DFT results

* orthorhombic BaDy2CoO5 (Immm, orthorhombic): r²SCAN+U and HSE06 (remark: has imaginary modes) high-frequency dielectric constant 4.14, index of refraction 2.03, birefringence magnitude 0.021, below-gap reflectance 0.116, αel 15.1 Å³ per formula unit, maximum polar-mode LO frequency ωLO 829 cm⁻¹
* rhombohedral BaBi2O4 (R-3m, rhombohedral): HSE06 high-frequency dielectric constant 4.39, index of refraction 2.09, birefringence magnitude 0.197, below-gap reflectance 0.125, αel 17.9 Å³ per formula unit
* rhombohedral As2TeSe2 (R-3m, rhombohedral): HSE06+D3 high-frequency dielectric constant 44.08, lowest optical phonon frequency ω_opt(Γ) -93 cm⁻¹, highest Γ-point phonon frequency including LO–TO splitting 248 cm⁻¹
* double perovskite Sr2LuNbO6: HSE06 high-frequency dielectric constant 4.06, index of refraction 2.01, birefringence magnitude 0.008, below-gap reflectance 0.113, αel 16.6 Å³ per formula unit
* K2Co(SeO3)2 (C2/m): r²SCAN+U and HSE06 high-frequency dielectric constant 3.03, ionic part of the relative permittivity 5.34, index of refraction 1.74, birefringence magnitude 0.204, below-gap reflectance 0.073, αel 15.7 Å³ per formula unit
* tetragonal AgAlSiS4 (I-4, tetragonal): r2SCAN high-frequency dielectric constant 4.95, ionic part of the relative permittivity 2.41, index of refraction 2.22, birefringence magnitude 0.015, below-gap reflectance 0.144, αel 21.0 Å³ per formula unit
* hexagonal MoTe2 (P-6m2, hexagonal): r²SCAN and r²SCAN+rVV10 high-frequency dielectric constant 13.0, ionic part of the relative permittivity 0.97, index of refraction 3.61, birefringence magnitude 1.832, below-gap reflectance 0.320, αel 16.2 Å³ per formula unit [experimental value: MoTe2 (2H, P63/mmc): electronic permittivity = 20.3 (in the basal plane, infrared reflectivity), refractive index = 3.3 (at 1550 nm, along c, spectroscopic ellipsometry); MoTe2 (P63/mmc): size of the birefringence = 1.54 (roughly, negative, for light of 1,550 nm, by spectroscopic ellipsometry, on exfoliated multilayer flakes)]
* hexagonal SrNb4O11 (P6322, hexagonal): r2SCAN high-frequency dielectric constant 5.55, ionic part of the relative permittivity 167, index of refraction 2.36, birefringence magnitude 0.072, below-gap reflectance 0.163, αel 30.3 Å³ per formula unit
* cubic ZnHfF6 (Fm-3m, cubic): HSE06 high-frequency dielectric constant 2.00, index of refraction 1.41, birefringence magnitude 0.000, below-gap reflectance 0.029, αel 7.70 Å³ per formula unit
* tetragonal SrO2 (I4/mmm, tetragonal): r²SCANh high-frequency dielectric constant 3.00, lowest optical phonon frequency ω_opt(Γ) 126 cm⁻¹, highest Γ-point phonon frequency including LO–TO splitting 958 cm⁻¹
* monoclinic La2GeS5 (P21/c, monoclinic): r2SCAN high-frequency dielectric constant 6.53, ionic part of the relative permittivity 9.05, index of refraction 2.56, birefringence magnitude 0.114, below-gap reflectance 0.191, αel 29.7 Å³ per formula unit
* wurtz-stannite Cu2CdSiS4: HSE06 high-frequency dielectric constant 6.00, index of refraction 2.45, birefringence magnitude 0.051, below-gap reflectance 0.177, αel 22.8 Å³ per formula unit
* CsBrF (I4/mmm): r²SCAN and r²SCAN+rVV10 high-frequency dielectric constant 2.83, ionic part of the relative permittivity 5.98, index of refraction 1.68, birefringence magnitude 0.411, below-gap reflectance 0.065, αel 8.09 Å³ per formula unit
* dravite (NaMg3Al6Si6O18(BO3)3(OH)4): r2SCAN high-frequency dielectric constant 2.63, ionic part of the relative permittivity 3.86, index of refraction 1.62, birefringence magnitude 0.021, below-gap reflectance 0.056, αel 44.4 Å³ per formula unit [experimental value: refractive index = 1.65 (dravite, at 589 nm, single value), size of the birefringence = 0.018 (dravite tourmaline)]
* triclinic NaBrO2·3H2O (P-1, triclinic): r²SCAN and r²SCAN+rVV10 high-frequency dielectric constant 2.40, ionic part of the relative permittivity 2.34, index of refraction 1.55, birefringence magnitude 0.115, below-gap reflectance 0.046, αel 9.99 Å³ per formula unit
* hexagonal Y3NiAlS7 (P63, hexagonal): HSE06 high-frequency dielectric constant 6.32, index of refraction 2.51, birefringence magnitude 0.040, below-gap reflectance 0.186, αel 37.3 Å³ per formula unit
* Ag2HgSiSe2S2 (Fmm2): r2SCAN high-frequency dielectric constant 7.87, index of refraction 2.81, birefringence magnitude 0.317, below-gap reflectance 0.225, αel 32.1 Å³ per formula unit, maximum polar-mode LO frequency ωLO 511 cm⁻¹
* orthorhombic Sr4MnTiO8 (Cmmm, orthorhombic): HSE06 high-frequency dielectric constant 4.51, index of refraction 2.12, birefringence magnitude 0.038, below-gap reflectance 0.130, αel 23.8 Å³ per formula unit
* KErO2 (R-3m): HSE06 high-frequency dielectric constant 3.20, index of refraction 1.79, birefringence magnitude 0.117, below-gap reflectance 0.080, αel 6.29 Å³ per formula unit
* NiAl2S4 (Imma): r²SCAN and HSE06 high-frequency dielectric constant 6.54, ionic part of the relative permittivity 4.47, index of refraction 2.56, birefringence magnitude 0.042, below-gap reflectance 0.192, αel 18.9 Å³ per formula unit
* monoclinic YBeTaO5 (C2/c, monoclinic): r²SCANh high-frequency dielectric constant 3.99, lowest optical phonon frequency ω_opt(Γ) -86 cm⁻¹, highest Γ-point phonon frequency including LO–TO splitting 946 cm⁻¹
* CsAgCl2 (P4/nmm): r²SCAN and r²SCAN+rVV10 high-frequency dielectric constant 3.05, ionic part of the relative permittivity 4.03, index of refraction 1.75, birefringence magnitude 0.025, below-gap reflectance 0.074, αel 11.8 Å³ per formula unit
* diaboleite (Pb2Cu(OH)4Cl2): r²SCAN+rVV10 and HSE06 high-frequency dielectric constant 3.63, ionic part of the relative permittivity 9.67, index of refraction 1.91, birefringence magnitude 0.116, below-gap reflectance 0.097, αel 20.7 Å³ per formula unit [experimental value: refractive index = 1.98 (diaboleite, single crystal)]
* monoclinic Sr2PtIrO6 (C2/m, monoclinic): HSE06 high-frequency dielectric constant 9.71, index of refraction 3.12, birefringence magnitude 1.126, below-gap reflectance 0.264, αel 24.1 Å³ per formula unit
* monoclinic LiAlCl4 (P21/c, monoclinic): r2SCAN high-frequency dielectric constant 2.50, ionic part of the relative permittivity 2.96, index of refraction 1.58, birefringence magnitude 0.036, below-gap reflectance 0.051, αel 11.8 Å³ per formula unit
* rhombohedral KSn4(PO4)3 (R3c, rhombohedral): r2SCAN high-frequency dielectric constant 3.28, ionic part of the relative permittivity 3.53, index of refraction 1.81, birefringence magnitude 0.011, below-gap reflectance 0.083, αel 35.4 Å³ per formula unit
* orthorhombic LiAg3O2 (Ibam, orthorhombic): HSE06 high-frequency dielectric constant 6.00, index of refraction 2.45, birefringence magnitude 0.083, below-gap reflectance 0.177, αel 12.5 Å³ per formula unit
* rhombohedral Ge2O3 (R-3, rhombohedral): HSE06 high-frequency dielectric constant 3.92, index of refraction 1.98, birefringence magnitude 0.090, below-gap reflectance 0.108, αel 7.78 Å³ per formula unit
* orthorhombic BaCu2SnSe4 (Ama2, orthorhombic): r²SCAN and r²SCAN+rVV10 high-frequency dielectric constant 8.66, ionic part of the relative permittivity 3.65, index of refraction 2.94, birefringence magnitude 0.322, below-gap reflectance 0.243, αel 35.8 Å³ per formula unit
* tetragonal Gd2CuO4 (I4/mmm, tetragonal), lattice parameters and atomic positions from r2SCAN+D3: PBEsol+U (remark: on the structure from r²SCAN+D3) high-frequency dielectric constant 6.91 [experimental value: electronic permittivity = 5.9 (single crystal, in the basal plane, 300 K, infrared reflectance)]
* pseudobrookite Fe2TiO5: r²SCAN+U and HSE06 high-frequency dielectric constant 5.16, ionic part of the relative permittivity 17.2, index of refraction 2.27, birefringence magnitude 0.044, below-gap reflectance 0.151, αel 12.7 Å³ per formula unit [experimental value: refractive index = 2.39 (pseudobrookite, at 589 nm)]
* monoclinic Fe3O2(PO4)2 (P21/c, monoclinic): r²SCAN+U and HSE06 high-frequency dielectric constant 4.66, ionic part of the relative permittivity 8.12, index of refraction 2.16, birefringence magnitude 0.206, below-gap reflectance 0.135, αel 22.6 Å³ per formula unit